DFT results

Mn2V4O9 (C2/c) / r2SCAN+U / net magnetic moment μ 1.07 μB/atom
FeB-type manganese monoboride (Pnma) / optB86b-vdW / net magnetic moment μ 0.92 μB/atom; vs experimental value: saturation moment per atom 0.96 μB (0 K)
Mg3MoO6 (R3) / DFT-r2SCAN / net magnetic moment μ 0.00 μB/atom
Ni2TiIn (Fm-3m) / r2SCANh / net magnetic moment μ 0.00 μB/atom
VWSe2Te2 (P-6m2) / TASK / net magnetic moment μ 0.17 μB/atom
Ac3P2S (Immm) / r2SCAN+rVV10 / net magnetic moment μ 0.00 μB/atom
La2InFeO6 (R-3) / optB88-vdW+SOC (remark: not the ground state) / net magnetic moment μ 0.50 μB/atom
Fe3Ir5 (Cmmm) / DFT-r2SCAN / net magnetic moment μ 0.00 μB/atom
Ba2SrH4(CN2) (P4/mbm) / DFT-r2SCAN / net magnetic moment μ 0.00 μB/atom
Cs2Pd2NpTe4 (C2/m) / r2SCAN+rVV10 / net magnetic moment μ 0.33 μB/atom
Ra2PuO2(PO4)2 (C2/m) / r2SCAN+U / net magnetic moment μ 0.13 μB/atom
LiLaPd6B (F-43m) / DFT-PBEsol / net magnetic moment μ 0.00 μB/atom
VNiRhGa (I-4m2) / DFT-r2SCAN / net magnetic moment μ 0.26 μB/atom
MgTa3Fe8 (P3m1) / DFT-r2SCAN / net magnetic moment μ 1.28 μB/atom
VFePt2 (Pmmn), (001) surface, 9.4 Å film / DFT-PBEsol (remark: doubtful) / net magnetic moment μ 0.46 μB/atom
CaOs3PtSb12 (R-3) / DFT-r2SCAN / net magnetic moment μ 0.00 μB/atom
Zr3GeO8 (P-43m) / DFT-HSE06 / net magnetic moment μ 0.00 μB/atom
Bi2Ga2Al2O9 (Pbam) / DFT-HSE06 / net magnetic moment μ 0.00 μB/atom
Sr3LaWN5 (C2/c) / DFT-r2SCAN / net magnetic moment μ 0.00 μB/atom
NaMgCd6 (P-6m2) / DFT-r2SCAN / net magnetic moment μ 0.00 μB/atom
monoclinic triiron tetraselenide (C2/m) / r2SCAN+rVV10 / net magnetic moment μ 0.00 μB/atom; vs experimental value: saturation moment per atom 0.1671 μB (powder, experimental value quoted from Tewari 2020)
La2Co3PtAs4 (P-4m2) / DFT-r2SCAN / net magnetic moment μ 0.00 μB/atom
Sr3Mo2Al3 (Pmm2) / DFT-r2SCAN (remark: the magnetic order is undecided) / net magnetic moment μ 0.01 μB/atom
RuNi8 (I4/mmm) / rev-vdW-DF2 / net magnetic moment μ 0.62 μB/atom
Li2MgB4 (R-3m) / DFT-r2SCAN / net magnetic moment μ 0.00 μB/atom
V3Ni2Si (Fd-3m) / DFT-r2SCAN / net magnetic moment μ 0.84 μB/atom
Ba3As2P (P-62m) / r2SCAN+rVV10 / net magnetic moment μ 0.00 μB/atom
V2Fe4Al3 (P-3m1) / DFT-r2SCAN / net magnetic moment μ 0.00 μB/atom
Ag2NiPbO4 (P2/m), on the lattice of Na2NiPbO4 / DFT-PBEsol / net magnetic moment μ 0.22 μB/atom
NbFe4Pd (F-43m) / vdW-DF-cx / net magnetic moment μ 1.23 μB/atom
CoAl2Cr3S8 (R3m) / DFT-r2SCAN / net magnetic moment μ 0.00 μB/atom
LuVNO (P4/mmm) / WC / net magnetic moment μ 0.00 μB/atom